Computed values

PaUTi2O8 (P1)
functional: r2SCAN+U shifted to the HSE06 gap
calculated energy difference ΔE (absorption onset minus band gap): 0.02 eV
direct absorption onset at α = 10 μm⁻¹: 2.10 eV
direct absorption coefficient at 589 nm: 10 per μm
theoretical maximum power conversion efficiency of a 0.5 μm thick solar cell from direct absorption: 29.4 %

hexagonal Bi2 Ru1 Sc6 (P-62m)
functional: DFT-r2SCAN
unscreened Drude plasma frequency ħω_p: 1.69 eV
lowest of the three principal unscreened plasma energies: 1.51 eV
ħω of the lowest plasmon: 14.10 eV
solar-weighted absorptance of an optically thick sample: 51 %
T_lum (film thickness 10 nm): 36 %
width of the photon-energy range with hyperbolic dispersion: 0.00 eV

rhombohedral Fe4 Ga1 Ru8 Si3 (R-3m)
functional: r2SCAN + SOC
magnetocrystalline anisotropy coefficient: 0.18 MJ/m³
E_MAE: 0.059 meV per magnetic atom
anisotropy field B_a: 0.52 T
κ (magnetic hardness): 0.54
theoretical limit of the magnetic energy product (BH)_max: 156 kJ/m³
spin contribution to the magnetization: 0.88 T

Cu2MgSiSe4 (Pmn21), Se vacancy, site 2a at 0 0.35 0.89, in the growth that favours it most
functional: r2SCAN with HSE06 band edges
remark: further charges may be stable
formation energy for E_F in the middle of the band gap: 2.29 eV

Pd5Bi6 (Immm)
functional: DFT-r2SCAN
ω_p: 5.29 eV
rms electron group velocity at E_F: 7.73 ×10⁵ m/s
ρλ: 14.5 ×10⁻¹⁶ Ω m²
minimum plasma frequency: 4.82 eV
largest intraband plasma frequency: 5.60 eV
ρλ product along the best axis: 13.7 ×10⁻¹⁶ Ω m²

triclinic C₁₀H₁₈N₈NiO₂ (P-1)
functional: r2SCAN+rVV10 shifted to the HSE06 gap
direct absorption onset at α = 1 μm⁻¹: 3.09 eV
calculated energy difference ΔE (absorption onset minus band gap): 0.14 eV
direct absorption onset at α = 10 μm⁻¹: 3.09 eV
direct absorption coefficient at 589 nm: 0.00 per μm
theoretical maximum power conversion efficiency of a 0.5 μm thick solar cell from direct absorption: 2.5 %

tetragonal ordered Sr₀.₃₇₅Ca₀.₆₂₅ (P4mm)
functional: DFT-r2SCAN
cohesion energy: 1.96 eV/atom
ρ_calc: 2.01 g/cm3

L21 MnCo₂Ge
functional: DFT-PBEsol
calculated bandgap energy: 0.00 eV
experimental value: band gap = 0 eV (L21 Heusler, metallic, no gap)

tetragonal Ge1 Mo2 Sb2 Si1 (P-4m2)
functional: DFT-r2SCAN
ρ_calc: 8.297 g/cm3
average nearest-neighbour interatomic distance: 2.682 Å
unit-cell parameter a: 3.667 Å
length of lattice vector c: 7.980 Å
avg. NN distance at the Mo site (9 neighbors): 2.768 Å

rhombohedral Cu2 Ir1 Sr1 (R-3m)
functional: DFT-r2SCAN
G-modulus: 31.4 GPa
modulus of elasticity in tension: 83.6 GPa
Poisson's ratio ν: 0.33
ρ_calc: 8.46 g/cm3
bulk modulus under hydrostatic loading: 76.0 GPa
universal anisotropy: 5.6

hexagonal In1 Sb5 V3 (P6/mmm)
functional: r2SCAN+rVV10
D(E_F): 0.53 per eV per atom

tetragonal C1 Mg1 Mn3 (P4mm)
functional: DFT-r2SCAN
N_3d(E_F) of Mn in states/(eV·Mn atom): 0.46
N_2p(E_F) of C in states/(eV·C atom): 0.056